First-principles data

We ran r²SCAN on MnNi15Sb4 (P4/mmm) and found that its Mn–Ni nearest-neighbor distance is 2.51 angstrom, its Ni–Ni nearest-neighbor distance is 2.51 angstrom and its Ni–Sb nearest-neighbor distance is 2.59 angstrom.
When monoclinic tungsten dioxide is calculated with revTPSS, the atomic volume is 11.2 Å^3/atom. When WO2 (P21/c) is measured, the volume is 11.09 Å³/atom (diffraction).
We ran r²SCAN on AgPd4Pt2 (R-3m) and found that its saturation magnetization is 0.19 T and its spin polarization of the density of states at the Fermi level is -33 %.
We ran HSE06 on GeSi5 (P2/c) (+3% biaxial strain in the (001) plane) and found that its electron effective mass is 0.27 m0.
We ran r²SCAN+rVV10 on Pm-3m RuAl(100) deposited on P-3m1 Ba5Nb4O15(0001) and found that its shortest distance across the interface is 2.17 angstrom and its potential step due to the interface dipole is 2.47 eV.
We ran HSE06 + SOC on electrons in the conduction band of BeCu2GeS4 (I-42m) and found that its absolute Seebeck coefficient S(T = 300 K) at doping level N = 1e+18 cm⁻³ is -459 μV K⁻¹, its absolute Seebeck coefficient S(T = 300 K) at doping level N = 1e+19 cm⁻³ is -266 μV K⁻¹, its absolute Seebeck coefficient S(T = 300 K) at doping level N = 1e+20 cm⁻³ is -112 μV K⁻¹ and its absolute Seebeck coefficient S(T = 300 K) at doping level N = 1e+21 cm⁻³ is -28 μV K⁻¹.
When Sr2YMg9 (R-3m) is calculated with r²SCAN, the position of the reflectivity dip is 480 nm and the dip reflectivity R_dip is 61 %.
When a neutral Ag monovacancy (VAg) in AgGa6La (P4/mmm) (32-atom cell, from the pure elements) is calculated with r²SCAN-L (remark: doubtful: it includes the strain energy of another functional's geometry), the E_form is 0.07 eV.
We ran r²SCAN+rVV10 on HfTa2Se6 (C2/m) and found that its mean net atomic charge of Hf from Bader analysis is 2.00 e, its mean net atomic charge of Ta from Bader analysis is 1.74 e and its mean net atomic charge of Se from Bader analysis is -0.91 e.
When O5Y2Zr (Pnma) is calculated with r²SCAN, the theoretical density is 6.15 g cm⁻³, the energy above the convex hull of competing phases is 30 meV per atom and the cohesive energy per atom is 7.34 eV per atom.
When Br8NaSn2V (P2/m) is calculated with r²SCAN+U+rVV10 shifted to the HSE06 gap, the refractive index n at 5° from [100] (λ = 589 nm) is 2.30, the refractive index along the b axis at 589 nm is 2.28 and the refractive index at 589 nm nearly normal to the ab plane is 2.47.
When CaO10P2Zn2 (Pbcn) is calculated with r²SCAN, the abs(CQ) for Zn is 9.94 MHz, the highest-frequency Zn NQR line is 2.78 MHz, the Vzz at the P nucleus is -2.06 ×10²¹ V/m² and the EFG asymmetry parameter η at the P site is 0.93.